Measured properties

CuMnAs (orthorhombic, Pnma, Z = 4) was studied experimentally, and its unit cell volume equals 186.1 Å³. As measured, SnSb2Te4 (trigonal, R-3m, hexagonal axes, 21 atoms per cell, XRD) is found to have a unit cell volume of 664 Å³. CsMnI3 (P63/mmc, Z = 2, diffraction) was studied experimentally, and its unit cell volume equals 404.2 Å³. As measured, Rb2EuGaSi4O12 (C2/c, 160 atoms per cell, 293 K, diffraction) is found to have a unit cell volume of 2472 Å³. As measured, LiGa2Pd (Fm-3m, 16 atoms per cell, diffraction) is found to have a unit cell volume of 222 Å³. As measured, ScCuS2 (P3m1, 4 atoms per cell, diffraction) is found to have a unit cell volume of 73.6 Å³. Ca3(BO3)2 (R-3c, hexagonal axes, 66 atoms per cell) was studied experimentally, and its unit cell volume equals 766.1 Å³. Pd3Fe (L1_2 (AuCu3 type), Pm-3m, Z = 1) was studied experimentally, and its unit cell volume equals 56.62 Å³. As measured, Mo3Ga (A15, Pm-3n, 8 atoms per cell) is found to have a unit cell volume of 120.9 Å³. Ti3Sb (Pm-3n, 8 atoms per cell, single crystal, 300 K, single-crystal X-ray diffraction) was studied experimentally, and its unit cell volume equals 141.6 Å³. As measured, CoAsS (cobaltite, NiSbS type, P213, Z = 4, 298 K, X-ray diffraction) is found to have a unit cell volume of 175.6 Å³. V2Cu2O7 (C2/c, 44 atoms per cell, diffraction) was studied experimentally, and its unit cell volume equals 585.3 Å³.